Simulation summary

VBiAgO5 (C2/c, No. 15) by r2SCAN meta-GGA => computed electronic band gap 0.00 eV
Sc2MnCoO6 (P21/c, No. 14) by r2SCAN+U => valence-band effective DOS at 300 K 9.4e+19 cm⁻³, ΔE to next VB (same spin) 0.00 eV, depth of the opposite-spin valence-band top below the VBM 0.12 eV
barium molybdate(VI) (BaMoO4) (I41/amd, No. 141) by DFT-LDA => volume per atom 18.0 Å3/atom; vs measured: BaMoO4 (I41/a): volume = 16.67 Å³/atom (298 K, diffraction)
ThMgNa2Te4 (P2/m, No. 10) by r2SCAN+rVV10 => occupation n_6d per Th atom 2.4, occupation n_5f per Th atom 0.6, Th 5f-band center vs. VBM (occupied states) -0.97 eV, occupation n_5s per Te atom 1.8, Te 5s-band center vs. VBM (occupied states) -9.99 eV, occupation n_5p per Te atom 4.9
Mn2NF (P-3m1, No. 164) by r2SCAN meta-GGA => site magnetic moment (max.) 4.26 μB, magnetic polarization J 0.08 T, unsigned degree of spin polarisation at E_F 33 %, energy of the lowest non-ferromagnetic order relative to the ferromagnetic state -110 meV per magnetic atom
Zr4Yb2O11 (Cm, No. 8) by r2SCAN meta-GGA => occupation n_5d per Yb atom 1.1, Yb 5d-band center vs. VBM (occupied states) -3.17 eV, occupation n_4f per Yb atom 13.1, Yb 4f-band center vs. VBM (occupied states) -1.17 eV, occupation n_4d per Zr atom 1.7, Zr 4d-band center vs. VBM (occupied states) -3.56 eV
Ga3RuSc3 (C2/m, No. 12) by r2SCAN meta-GGA => worst-axis resistivity scaling figure of merit ρ_0 × λ 72.2 ×10⁻¹⁶ Ω m²
TlB3O5 (P212121) by r2SCAN meta-GGA => occupation n_6s per Tl atom 1.9, Tl 6s-band center vs. VBM (occupied states) -2.44 eV, occupation n_6p per Tl atom 0.5, Tl 6p-band center vs. VBM (occupied states) -2.51 eV, occupation n_2p per B atom 1.1, B 2p-band center vs. VBM (occupied states) -5.40 eV
Pd23Rh4Y9 (P4/mmm, No. 123) by r2SCAN meta-GGA => G 62 GPa, elastic modulus 161 GPa
SnMoS2Se2 (P-6m2, No. 187) by HSE06+D3(BJ) => minimum optical phonon frequency ω_min at the Γ point (imaginary modes negative) -28.57 cm-1
C30H20Cl2 (P-1) by r2SCAN+rVV10 => electron band mass 3.60 m₀
La2YIn (I4/mmm) by r2SCAN meta-GGA => V_zz at the La nucleus -10.9 ×10²¹ V/m², lanthanum electric field gradient (EFG) asymmetry parameter 0.00, absolute value of the nuclear quadrupole coupling constant of lanthanum 54.0 MHz, highest pure quadrupole resonance frequency of lanthanum 11.6 MHz, V_zz at the Y nucleus 3.74 ×10²¹ V/m², yttrium electric field gradient (EFG) asymmetry parameter 0.00
Sn2HgSbAs (Imma, No. 74) by r2SCAN+rVV10 => G 17 GPa, elastic modulus 47 GPa
C12H11ClFeO (P21, No. 4) by HSE06 hybrid DFT => computed electronic band gap 3.92 eV
tetragonal rubidium hexabromotellurate(IV) by r2SCAN+rVV10 shifted to the HSE06 gap => computed E_onset − E_g 0.31 eV, optical absorption edge at 10 μm⁻¹ (direct transitions only) 2.96 eV, absorption coefficient at 589 nm from direct transitions 0.00 per μm, photovoltaic efficiency limit of a 0.5 μm film from direct optical transitions 5.5 %
lanthanum zirconium oxide (La2Zr2O7) (Fd-3m, No. 227) by r2SCAN+rVV10 => B_0 173 GPa; vs measured: bulk modulus = 168 GPa (powder, synchrotron XRD in a diamond anvil cell)